## Zn(101̄0) [P6₃/mmc] grown on ZnPdF₆(011̄2) [R3̄]
r²SCAN+rVV10 results
shortest distance across: 1.94 Å
interface dipole: -3.43 eV

## rhombohedral Pt₂Te₃ (R3̄m)
SCAN results
density of states within about 0.2 eV of the Fermi level: 0.246 states/eV per atom

## Ti₂AlC MAX phase (P6₃/mmc)
vdW-DF-cx results
lattice constant a: 3.045 Å
lattice constant c: 13.657 Å
measured: a = 3.06, c = 13.647 Å (powder XRD)

## moëloite (Pb₆Sb₆S₁₇)
DFT-r2SCAN results
energy above hull: 10 meV/atom
cohesive energy: 3.28 eV/atom
density: 5.68 g/cm³
formation energy with spin-orbit coupling: -0.378 eV/atom
measured: Pb6Sb6S17 (moëloite, orthorhombic, P2221): density = 5.86 g/cm³ (calculated from X-ray cell)

## tetragonal HfGeN₂O (I4mm)
SCAN+rVV10 results
mean electron mass: 0.19 m_e

## a-Al₂O₃–SiO₂–ZrO₂ (40.8 mol% Al₂O₃, 33.8 mol% SiO₂, 25.4 mol% ZrO₂)
r²SCAN with HSE06's shift results
remark: a learned potential made the glass
calculated Tauc gap: 5.537 eV
refractive index at 633 nm: 1.733

## monoclinic TaSn₃S₅Se₃ (Pm)
DFT-HSE06 results
calculated band gap: 0.00 eV

## alpha-quartz germania (P3₁21), Hᵢ
DFT-HSE06 results
remark: the host may rearrange around H_i(-1); shallow levels aren't counted
lowest stable charge: -1 e